First-principles data

With r2SCAN meta-GGA, we obtain for MgFe3CuAs4 (space group P-43m, #215) a computed band-gap energy of 0.2 eV.

Calculations on Pd2NiPtGe2 (space group P-4m2, #115) (in the unit cell of Pd2CoNiGe2) with GGA-PBEsol yield a computed band-gap energy of 0.0 eV.

With HSE06 hybrid DFT, we obtain for Sr2GaBr (space group P21/m, #11) a computed band-gap energy of 0.1 eV.

With HSE06 hybrid DFT, we obtain for BO (space group I-42d) a computed band-gap energy of 4.5 eV.

Calculations on Ta3V2CN4 (space group P3m1, #156) with DFT-LDA yield a computed band-gap energy of 0.0 eV.

With HSE06 hybrid DFT, we obtain for KCeO2 (space group R-3m) a computed band-gap energy of 2.8 eV.

With r2SCAN+rVV10, we obtain for InSbS2 (space group R3m) (+0.75% biaxial strain in the (0001) plane) a computed band-gap energy of 0.7 eV.

With DD-RSH-CAM, we obtain for Mg3TeSe2 (space group Immm, #71) a computed band-gap energy of 1.6 eV.

Calculations on K2CdTiO4 (space group I-4) (+3.38% shear strain between [001] and [110]) with r2SCAN meta-GGA yield a computed band-gap energy of 3.5 eV.

With HSE06 hybrid DFT, we obtain for Ca3Mn2SbO9 (space group P-1, #2) a computed band-gap energy of 0.6 eV.

Calculations on Sb3Te7 (space group R-3m, #166) with r2SCAN+rVV10 yield a computed band-gap energy of 0.0 eV.

Calculations on KBiTeS (space group P21/c, #14) with HSE06 hybrid DFT yield a computed band-gap energy of 1.8 eV.

With SCAN, we obtain for InAl4P4Sb (space group R3m, #160) a computed band-gap energy of 0.5 eV.

Calculations on Nb10Sn7 (space group P-31m, #162) with HSE06 hybrid DFT yield a computed band-gap energy of 0.0 eV.

Calculations on the (010) surface of HgZnSe2 (space group Cm, #8) (8.3 Å thick film) with HSE06 hybrid DFT yield a computed band-gap energy of 1.9 eV.

In the lab, FePd3 (Pm-3m) shows a band gap of 0 eV (a metal, no gap). With WC, we obtain for FePd3 (space group Pmmn, #59) (magnetic configuration: parallel) a computed band-gap energy of 0.0 eV.

In the lab, NbC (Fm-3m) shows a band gap of 0 eV (NaCl type, a metal, no gap). With TPSS, we obtain for rock-salt NbC (space group Fm-3m) a computed band-gap energy of 0.0 eV.

In the lab, SrS2 (C2/c) shows a band gap of 2.47 eV (nanostructure, diffuse reflectance). Calculations on strontium disulfide (space group I4/mcm, #140) (at p = 3 GPa) with HSE06 hybrid DFT yield a computed band-gap energy of 2.4 eV.

With HSE06 hybrid DFT, we obtain for SrAcOsO6 (space group P-31c, #163) a computed band-gap energy of 1.0 eV.

Calculations on TiNb4 (space group I4/m, #87) (at p = 6 GPa) with OFR2 yield a computed band-gap energy of 0.0 eV.

Calculations on CuCrSe2 (space group R3m) with HSE06 hybrid DFT yield a computed band-gap energy of 0.9 eV.

With HSE06 hybrid DFT, we obtain for Pd3Se4 (space group Fd-3m, #227) a computed band-gap energy of 0.0 eV.

With r2SCAN+rVV10, we obtain for Rb2ZnSnTe4 (space group I-42m, #121) a computed band-gap energy of 1.0 eV.

Calculations on the (110) surface of Sc5As4Se (space group I4/m, #87) (12.1 Å thick film) with r2SCAN meta-GGA yield a computed band-gap energy of 0.0 eV.